First-principles data

Cs₂AcCo₂O₆ (R3̄m); r2SCAN+U; net magnetic moment 0.00 μB per atom
Cs₂LiMoBr₆ (Fm3̄m); r2SCAN+U+rVV10; net magnetic moment 0.00 μB per atom
CuGe₂As₃ (Cc); r2SCAN+rVV10; net magnetic moment 0.00 μB per atom
TiTaCo (Fddd); DFT-r2SCAN; net magnetic moment 0.10 μB per atom
SrMnCuAs₂ (I4̄m2); DFT-r2SCAN; net magnetic moment 0.80 μB per atom
VSe₃ (P2₁/m); r2SCAN+rVV10; net magnetic moment 0.00 μB per atom
CsUZrTe₅ (Pmma); r2SCAN+rVV10; net magnetic moment 0.00 μB per atom
L21 MnCo₂Ge, -1.5% biaxial strain in the (001) plane; DFT-HSE06; net magnetic moment 1.34 μB per atom [experiment: unstrained MnCo2Ge (Fm-3m): saturation moment per atom = 1.25 μB (polycrystal, 4.2 K, magnetisation at 70 kOe)]
ScMn₂Ga₅ (I4/mmm), spins ferromagnetic; DFT-PBEsol; net magnetic moment 0.54 μB per atom
CuSnPSe (R3m); r2SCAN+rVV10; net magnetic moment 0.00 μB per atom
CsCoFe₂Cl₈ (P1̄); r2SCAN+U+rVV10; net magnetic moment 0.50 μB per atom
KBa4O5 (Immm); DFT-PBEsol (remark: the magnetic order is undecided); net magnetic moment 0.09 μB per atom
Sr₂SiO₃Cl₂ (I4/m); DFT-r2SCAN; net magnetic moment 0.00 μB per atom
MnGa₂SO₃ (P1); DFT-HSE06 (remark: not the ground state); net magnetic moment 0.71 μB per atom
AuGa₄S₇ (Pmn2₁); r2SCAN+rVV10; net magnetic moment 0.00 μB per atom
Sr₃Ni₆As₄P₂ (Immm); DFT-r2SCAN; net magnetic moment 0.00 μB per atom
PdIn2SiSe6 (P31); r2SCAN+rVV10; net magnetic moment 0.00 μB per atom
La2MnZnC (P4/mmm); DFT-r2SCAN; net magnetic moment 0.00 μB per atom
bismuth manganite (BiMnO₃) (Cc); r2SCAN+U; net magnetic moment 0.80 μB per atom [experiment: BiMnO3 (monoclinic distorted perovskite, C2/c): saturation moment per atom = 0.784 μB (magnetization)]
iron oxyfluoride (FeOF) (Pmn2₁); r2SCAN+U; net magnetic moment 0.00 μB per atom
FePd6 (C2/m); DFT-r2SCAN; net magnetic moment 0.77 μB per atom
hexagonal antiperovskite Ba₃SbN; r2SCAN+rVV10; net magnetic moment 0.00 μB per atom
sodalite-type zinc oxide; DFT-r2SCAN; net magnetic moment 0.00 μB per atom [experiment: ZnO (P63mc): saturation moment per atom = 0.0045 μB (298 K, defect-induced magnetism, 480 nm thick film, maximum versus thickness; bulk is diamagnetic, SQUID magnetometry)]
Ce₂PdPt₅Al₄ (Cmmm), on the lattice of Ca2PdPt5Al4; HSEsol; net magnetic moment 0.17 μB per atom